DFT results

When Mo3Ti (space group Immm, #71) is calculated with r2SCAN meta-GGA (remark: metallic, and in good metals electrons carry most of the heat), the electronic part of the thermal conductivity at 300 K derived from the electrical resistivity via the W–F law is 82 W/m-K, the B/G is 2.62, the speed of sound (longitudinal) is 6.18 km/s, the speed of sound (transverse waves) is 3.11 km/s, the Debye sound velocity vD is 3.49 km/s, the Debye temperature (ΘD) is 415 K and the minimum phonon thermal conductivity is 1.1 W/m-K.
We ran r2SCAN meta-GGA on Y2RhAgAl4 (space group Amm2) (remark: metallic, and in good metals electrons carry most of the heat) and found that its electronic part of the thermal conductivity at 300 K derived from the electrical resistivity via the W–F law is 21 W/m-K, its B/G is 1.76, its speed of sound (longitudinal) is 5.50 km/s, its speed of sound (transverse waves) is 3.13 km/s, its Debye sound velocity vD is 3.47 km/s, its Debye temperature (ΘD) is 386 K and its minimum phonon thermal conductivity is 0.91 W/m-K.
When GaZnScCa (space group F-43m, #216) is calculated with r2SCAN meta-GGA (remark: metallic, and in good metals electrons carry most of the heat), the electronic part of the thermal conductivity at 300 K derived from the electrical resistivity via the W–F law is 30 W/m-K, the B/G is 1.52, the speed of sound (longitudinal) is 5.06 km/s, the speed of sound (transverse waves) is 3.00 km/s, the Debye sound velocity vD is 3.32 km/s, the Debye temperature (ΘD) is 358 K and the minimum phonon thermal conductivity is 0.81 W/m-K.
We ran r2SCAN meta-GGA on cubic Laves phase Ni2Hf (remark: metallic, and in good metals electrons carry most of the heat) and found that its electronic part of the thermal conductivity at 300 K derived from the electrical resistivity via the W–F law is 13 W/m-K, its B/G is 2.06, its speed of sound (longitudinal) is 5.14 km/s, its speed of sound (transverse waves) is 2.79 km/s, its Debye sound velocity vD is 3.12 km/s, its Debye temperature (ΘD) is 390 K and its minimum phonon thermal conductivity is 1.1 W/m-K.
When Cu4KS3 (space group P4/mmm, #123) is calculated with r2SCAN meta-GGA (remark: metallic, and in good metals electrons carry most of the heat), the electronic part of the thermal conductivity at 300 K derived from the electrical resistivity via the W–F law is 9.4 W/m-K, the B/G is 2.46, the speed of sound (longitudinal) is 4.16 km/s, the speed of sound (transverse waves) is 2.14 km/s, the Debye sound velocity vD is 2.39 km/s, the Debye temperature (ΘD) is 276 K and the minimum phonon thermal conductivity is 0.70 W/m-K. As measured, Cu4KS3 (P4/mmm) has a mean speed of sound of 2.208 km/s (polycrystal, ultrasonic measurement).
We ran r2SCAN meta-GGA on Pd4La3Si4 (space group Immm, #71) (remark: metallic, and in good metals electrons carry most of the heat) and found that its electronic part of the thermal conductivity at 300 K derived from the electrical resistivity via the W–F law is 11 W/m-K, its B/G is 2.85, its speed of sound (longitudinal) is 4.78 km/s, its speed of sound (transverse waves) is 2.34 km/s, its Debye sound velocity vD is 2.63 km/s, its Debye temperature (ΘD) is 286 K and its minimum phonon thermal conductivity is 0.70 W/m-K. Measurements on it find a Debye temperature of 280 K (polycrystal, calorimetric, normal-state heat capacity).
When VAu4 (space group I4/m) (at 300 K) is calculated with r2SCAN meta-GGA (remark: metallic, and in good metals electrons carry most of the heat; the lattice part leaves out scattering by electrons, so may be too high), the carrier thermal conductivity LσT at 300 K calculated with PBEsol is 15 W/m-K, the lattice thermal conductivity along the a axis is 2.1 W/m-K, the b-axis lattice thermal conductivity is 2.1 W/m-K and the κL,c is 2.4 W/m-K.
When Ni2GdB2C (space group I4/mmm, #139) is calculated with r2SCAN meta-GGA (remark: metallic, and in good metals electrons carry most of the heat), the carrier thermal conductivity LσT at 300 K calculated with PBEsol is 32 W/m-K, the B/G is 2.39, the speed of sound (longitudinal) is 6.15 km/s, the speed of sound (transverse waves) is 3.19 km/s, the Debye sound velocity vD is 3.57 km/s, the Debye temperature (ΘD) is 479 K and the minimum phonon thermal conductivity is 1.4 W/m-K.
We ran r2SCAN meta-GGA on Zn2Sr3Ba (space group P4mm, #99) (remark: metallic, and in good metals electrons carry most of the heat) and found that its electronic part of the thermal conductivity at 300 K derived from the electrical resistivity via the W–F law is 19 W/m-K, its B/G is 1.51, its speed of sound (longitudinal) is 3.02 km/s, its speed of sound (transverse waves) is 1.79 km/s, its Debye sound velocity vD is 1.98 km/s, its Debye temperature (ΘD) is 174 K and its minimum phonon thermal conductivity is 0.32 W/m-K.
When D022 TiAl3 (space group I4/mmm) (at 300 K) is calculated with r2SCAN meta-GGA (remark: metallic, and in good metals electrons carry most of the heat; the lattice part leaves out scattering by electrons, so may be too high), the electronic part of the thermal conductivity at 300 K derived from the electrical resistivity via the W–F law is 77 W/m-K, the lattice thermal conductivity along the a axis is 49 W/m-K, the b-axis lattice thermal conductivity is 49 W/m-K and the κL,c is 21 W/m-K. As measured, it has a thermal conductivity of 33.5 W/(m K).
We ran r2SCAN meta-GGA on LaPt4In (space group F-43m) (remark: metallic, and in good metals electrons carry most of the heat) and found that its Wiedemann-Franz electronic thermal conductivity κel at 300 K in PBEsol with spin-orbit coupling is 8.4 W/m-K, its B/G is 3.26, its speed of sound (longitudinal) is 3.90 km/s, its speed of sound (transverse waves) is 1.82 km/s, its Debye sound velocity vD is 2.05 km/s, its Debye temperature (ΘD) is 228 K and its minimum phonon thermal conductivity is 0.59 W/m-K.
When V5Ge (space group Cmmm, #65) is calculated with r2SCAN meta-GGA (remark: metallic, and in good metals electrons carry most of the heat), the electronic part of the thermal conductivity at 300 K derived from the electrical resistivity via the W–F law is 15 W/m-K, the B/G is 2.31, the speed of sound (longitudinal) is 6.25 km/s, the speed of sound (transverse waves) is 3.27 km/s, the Debye sound velocity vD is 3.66 km/s, the Debye temperature (ΘD) is 459 K and the minimum phonon thermal conductivity is 1.3 W/m-K.